## cubic ZrC
DFT (r2SCAN) results
electron phonon coupling lambda: 0.19
three lowest branches share of lambda: 35 %
superconducting temperature: 0.00 K
superconducting temperature anisotropic: 0.00 K
Sommerfeld coefficient with phonon enhancement: 0.73 mJ/(K² mol of formula units)
states of both spins at Fermi level: 0.13 per eV per atom
measured: Sommerfeld coefficient = 0.75 mJ/(mol K²) (nearly stoichiometric, composition closest to 1:1)

## NiSi (Pmmn, No. 59)
DFT (r2SCAN) results
electron phonon coupling lambda: 0.21
three lowest branches share of lambda: 49 %
superconducting temperature: 0.00 K
superconducting temperature anisotropic: 0.00 K
Sommerfeld coefficient with phonon enhancement: 1.4 mJ/(K² mol of formula units)
states of both spins at Fermi level: 0.25 per eV per atom
measured: NiSi (Pnma): Sommerfeld coefficient = 1.73 mJ/(mol K²)

## LaRhIn5 (P4/mmm, No. 123)
DFT (r2SCAN) results
electron phonon coupling lambda: 0.26
three lowest branches share of lambda: 22 %
superconducting temperature: 0.00 K
superconducting temperature anisotropic: 0.00 K
Sommerfeld coefficient with phonon enhancement: 6.6 mJ/(K² mol of formula units)
states of both spins at Fermi level: 0.32 per eV per atom
measured: Sommerfeld coefficient = 5.698 mJ/(mol K²) (from the heat capacity)

## 211 MAX phase Ti2AlC
DFT (r2SCAN) results
electron phonon coupling lambda: 0.16
three lowest branches share of lambda: 14 %
superconducting temperature: 0.00 K
superconducting temperature anisotropic: 0.00 K
Sommerfeld coefficient with phonon enhancement: 3.3 mJ/(K² mol of formula units)
states of both spins at Fermi level: 0.30 per eV per atom
measured: Sommerfeld coefficient = 4.6 mJ/(mol K²) (MAX phase, low-temperature heat capacity)

## Au (Fm-3m)
DFT (r2SCAN) results
electron phonon coupling lambda: 0.21
superconducting temperature: 0.00 K
superconducting temperature anisotropic: 0.00 K
Sommerfeld coefficient with phonon enhancement: 0.77 mJ/(K² mol of formula units)
states of both spins at Fermi level: 0.27 per eV per atom
plasma energy: 9.1 eV
measured: electron–phonon coupling constant = 0.13 (femtosecond pump-probe reflectivity), Sommerfeld coefficient = 0.74 mJ/(mol K²) (low-temperature calorimetry), plasma energy = 9 eV

## WC-type VN (P-6m2, No. 187)
DFT (r2SCAN) results
electron phonon coupling lambda: 0.05
three lowest branches share of lambda: 59 %
superconducting temperature: 0.00 K
superconducting temperature anisotropic: 0.00 K
Sommerfeld coefficient with phonon enhancement: 0.45 mJ/(K² mol of formula units)
states of both spins at Fermi level: 0.09 per eV per atom
measured: VN (B1, Fm-3m): Sommerfeld coefficient = 8.6 mJ/(mol K²) (low-temperature specific heat); VN (Fm-3m): electron–phonon coupling constant = 0.54 (by McMillan's formula, Coulomb parameter 0.11), superconducting temperature = 8.2 K

## rock-salt TiC (Fm-3m, No. 225)
DFT (r2SCAN) results
electron phonon coupling lambda: 0.21
three lowest branches share of lambda: 39 %
superconducting temperature: 0.00 K
superconducting temperature anisotropic: 0.00 K
Sommerfeld coefficient with phonon enhancement: 0.71 mJ/(K² mol of formula units)
states of both spins at Fermi level: 0.12 per eV per atom
measured: superconducting temperature = 1.1 K (half of normal resistance lost), Sommerfeld coefficient = 0.51 mJ/(mol K²) (B1 (NaCl type))

## Nb3Sb (Pm-3n)
PBEsol with spin–orbit coupling results
electron phonon coupling lambda: 0.30
three lowest branches share of lambda: 12 %
superconducting temperature: 0.00 K
superconducting temperature anisotropic: 0.00 K
Sommerfeld coefficient with phonon enhancement: 3.7 mJ/(K² mol of formula units)
states of both spins at Fermi level: 0.30 per eV per atom
measured: electron–phonon coupling constant = 0.3 (A-15, average over Fermi surface, heat capacity), superconducting temperature = 0.2 K (A15), Sommerfeld coefficient = 4.4 mJ/(mol K²) (A15, heat capacity)